{"formula": "Li2MnCl5", "sg": "Cm, #8", "xc": "r2SCAN+U", "magnetic moment per atom [μB per atom]": 0.00}
{"formula": "(NO)(PF6)", "sg": "P1, #1", "xc": "r2SCAN+rVV10", "shear modulus [GPa]": 11, "elastic modulus [GPa]": 30}
{"formula": "Fe(IO3)3", "sg": "P63", "xc": "r2SCAN", "max. atomic-sphere spin moment ms [μB]": 3.93, "average spin splitting within 1 eV below the valence band maximum [eV]": 0.021, "average spin splitting in the lowest 1 eV of unoccupied states [eV]": 0.006, "energy change from the most favourable altermagnetic order to the most favourable competing order [meV per magnetic atom]": 2.8, "experiment": "ordered moment 4.08 μB (for Fe, 1.6 K, neutron powder diffraction)"}
{"formula": "TiBi", "sg": "Pm-3m, #221", "xc": "OFR2", "density of states N(E) averaged over approximately EF ± 0.2 eV [states/eV per atom]": 1.355, "average Fermi velocity [10⁵ m/s]": 3.367}
{"formula": "La2YIn3", "sg": "P4/mmm, #123", "xc": "r2SCAN", "ε2^inter(0.5 eV)": 29, "ε2^inter(0.75 eV)": 42, "ε2^inter(1 eV)": 41, "ε2^inter(1.25 eV)": 43, "ε2^inter(1.5 eV)": 34, "ε2^inter(2 eV)": 21}
{"formula": "KClO4", "sg": "Pnma", "xc": "r2SCAN", "Bader partial charge averaged over K sites [e]": 0.91, "Bader partial charge averaged over Cl sites [e]": 3.34, "Bader partial charge averaged over O sites [e]": -1.06}
{"formula": "I41/amd Sn(100) on Pm-3m NdCd(100)", "xc": "r2SCAN+rVV10", "work of separation [J m⁻²]": 2.21, "minimum interfacial distance [Å]": 3.07, "junction contact potential [eV]": 1.19}
{"formula": "Mg2InPN4", "sg": "Pmn21, #31", "xc": "r2SCAN", "rms atomic displacement of magnesium per Cartesian direction at 298 K [Å]": 0.070, "rms atomic displacement of indium per Cartesian direction at 298 K [Å]": 0.066, "rms atomic displacement of phosphorus per Cartesian direction at 298 K [Å]": 0.054, "rms atomic displacement of nitrogen per Cartesian direction at 298 K [Å]": 0.068}